According to LAK, inverse perovskite AlSc$_{3}$C has a calculated electronic band gap of 0.00 eV.
According to r2SCAN, NiNa$_{2}$P$_{2}$O$_{7}$ (space group P$\bar{1}$) has a density ρ of 3.43 g/cm3, a decomposition energy ΔE$_{d}$ (compound minus competing phases) of 21 meV atom⁻¹ and an E$_{coh}$ per atom of 5.01 eV/atom.
At the r2SCAN+D4 level, α-GeTe (space group R3m) shows a density ρ of 5.94 g/cm3. In the lab, it shows a density of 6.2 g/cm³ (rhombohedral, low-temperature, experimental density).
According to VASP (PBEsol), InAs with 47% GaAs, doped with 10^18.5 cm⁻³ Zn, grown at 850 °C with anion share 0.2 and 10^−1 bar of hydrogen, annealed at 400 °C (remark: in holes, at the solubility limit) has a log10 of the doping limit in cm⁻³ of 20.46.
At the r2SCAN level, B2 PdCu (space group Pm-3m) (remark: without LO-TO splitting) shows a highest-frequency Γ mode without LO–TO splitting of 213 1/cm.
At the r2SCAN level, CuSrGe (space group P6$_{3}$/mmc) shows a density ρ of 5.30 g/cm3, an E$_{coh}$ per atom of 3.65 eV/atom and a density of states at the Fermi level of 0.74 per eV per atom.
According to r2SCAN, TaLi$_{3}$S$_{4}$ (space group P6$_{3}$mc) has a density ρ of 3.08 g/cm3 and an E$_{coh}$ per atom of 4.41 eV/atom.
At the PBE level, L12 Pt$_{3}$Er shows a formation energy of -1.04 eV/atom. Experimentally, Pt3Er (Pm-3m) has a formation enthalpy of -370 kJ/mol, or -0.97 eV per atom (by direct synthesis calorimetry).
At the r2SCAN level, Sc$_{2}$CsF$_{7}$ (space group P4/mmm) shows a density ρ of 3.35 g/cm3, a decomposition energy ΔE$_{d}$ (compound minus competing phases) of 12 meV atom⁻¹ and an E$_{coh}$ per atom of 5.53 eV/atom.
At the r2SCAN level, Ti2RhH2 (space group I4/mmm) shows a density ρ of 6.57 g/cm3, an E$_{coh}$ per atom of 4.52 eV/atom and a density of states at the Fermi level of 0.584 per eV per atom.
According to r2SCAN, I-WCu$_{2}$S$_{4}$ (space group I$\bar{4}$2m) has a density ρ of 5.01 g/cm3, an E$_{coh}$ per atom of 4.41 eV/atom and a density of states at the Fermi level of 0.013 per eV per atom.
At the vdW-DF-cx level, Pb$_{2}$RaCl$_{6}$ (space group P321) shows a density ρ of 5.58 g/cm3 and a decomposition energy ΔE$_{d}$ (compound minus competing phases) of 28 meV atom⁻¹.
According to r2SCAN+rVV10, Y$_{3}$LiSiSe$_{6}$S (space group P6$_{3}$) has a minimum principal piezoelectric strain coefficient for a field along the polar axis of -44.5 pC/N, a max. thickness-shear k² of 33.6 %, a max. clamped-film piezoelectric constant e31,f of 2.31 C/m2 and a highest thin-film figure of merit for energy harvesting (e31,f²/ε) of 22.1 GPa.
At the r2SCAN level, InTi$_{2}$H$_{2}$ (space group I4/mmm) shows a ρ$_{ph}$(300 K) along the best-conducting direction (r2SCAN) of 19.03 uOhm cm.
According to r2SCAN, GaTiZr (space group P6$_{3}$/mmc) has a calculated electronic band gap of 0.00 eV.
At the HSEsol level, ZnPo (space group F$\bar{4}$3m) shows a formation energy of -0.34 eV/atom.
According to SevenNet-0 (machine-learned potential), fluorite-type LaH$_{2}$ (space group Fm$\bar{3}$m) ((001) biaxial strain, ε = +3%) has a volume of 15.4 Å^3/atom. As measured, unstrained LaH2 (Fm-3m) has a volume of 15.09 Å³/atom (diffraction).
At the GW (G0W0 from PBEsol) level, VInLi$_{2}$Na$_{2}$O$_{6}$ (space group Cm) shows a calculated electronic band gap of 4.95 eV.
At the r2SCAN level, α-B$_{6}$O shows a unit cell dimension a of 5.377 Å, a cell parameter along the c axis of 12.28 Å, a density ρ of 2.620 g/cm3 and an avg. NN distance r$_{NN}$ of 1.577 Å. As measured, B6O (R-3m) has a = 5.385, c = 12.32 Å (rhombohedral, alpha-boron related, hexagonal setting, powder X-ray diffraction) and a density of 2.65 g/cm³ (B4C type, powder, calculated from cell for B12O2, X-ray density).
According to r2SCAN, Mn$_{2}$WB$_{4}$ (space group Immm) has a volume of 8.5 Å^3/atom.
At the r2SCAN+D3(BJ) level, a sheet of Hf3ZrSe8 (space group C2/m) (1 layer) shows a cleavage energy E$_{cl}$ of 0.34 J/m^2.
According to HSE06+D3, Cs$_{2}$NO$_{2}$Cl (space group Pmc2$_{1}$) has a total magnetic moment per atom of 0.00 μB per atom.
At the r2SCAN+rVV10 level, NaNH2 (space group C2/m) shows a formation energy of -0.39 eV/atom. Experiment gives NaNH2 (Fddd) a formation enthalpy of -118.8 kJ/mol (298 K).
At the r2SCAN+rVV10 level, AgGe$_{2}$SbTe$_{4}$ (space group Cmmm) shows a density ρ of 6.80 g/cm3, an E$_{coh}$ per atom of 3.07 eV/atom and a density of states at the Fermi level of 0.05 per eV per atom.
At the r2SCAN level, ordered Hf$_{0.5}$Zr$_{0.5}$Pt (space group Amm2) shows a total magnetic moment per atom of 0.00 μB per atom.
According to r2SCAN, YbGaAl (space group P63mc) has a ρ$_{ph}$(300 K) along the best-conducting direction (r2SCAN) of 13.95 uOhm cm, a ρ$_{max}$/ρ$_{min}$ over crystal directions in r2SCAN of 2.89, a ρ$_{ph}$(77 K) from Ziman's formula with r2SCAN of 2.66 uOhm cm, a r2SCAN phonon-limited TCR at 300 K of 0.369 % per K, a τ$_{Drude}$ (300 K, r2SCAN) of 61.4 fs and a ħω_p (r²SCAN) of 2.11 eV.
According to r2SCAN, MgZrIr2 (space group Fm-3m) has a calculated electronic band gap of 0.00 eV.
At the scattering in proportion to the density of states in r2SCAN with spin-orbit coupling level, Bi$_{2}$Zn$_{2}$LiK (space group P$\bar{3}$m1) (temperature: 300, doping: 20) shows a thermoelectric power for 10²⁰ electrons/cm³ at 300 K assuming a relaxation time inversely proportional to the density of states of -2 μV/K and a p-type Seebeck coefficient S (10²⁰ cm⁻³, 300 K, DOS-proportional scattering) of -79 μV/K.
According to r2SCAN+U, Co$_{2}$RbF$_{6}$ (space group F$\bar{4}$3m) has a density ρ of 4.17 g/cm3 and a decomposition energy ΔE$_{d}$ (compound minus competing phases) of 45 meV atom⁻¹.
At the r2SCAN level, EuRh3B (space group Pm-3m) shows a density ρ of 10.44 g/cm3, a decomposition energy ΔE$_{d}$ (compound minus competing phases) of 29 meV atom⁻¹ and an E$_{coh}$ per atom of 5.47 eV/atom.
According to r2SCAN, BeCu (space group Pm$\bar{3}$m) has a volume of 9.6 Å^3/atom. In the lab, it shows a volume of 9.82 Å³/atom (diffraction).
At the Tersoff (force field) level, ordered Ge$_{0.75}$Si$_{0.25}$ (space group P$\bar{4}$m2) (+4.5% uniaxial deformation along [001], cell otherwise fixed) shows a strain energy E$_{s}$ of 18.42 meV atom⁻¹ and an axial stress under uniaxial loading (tensile positive) of 5.822 GPa.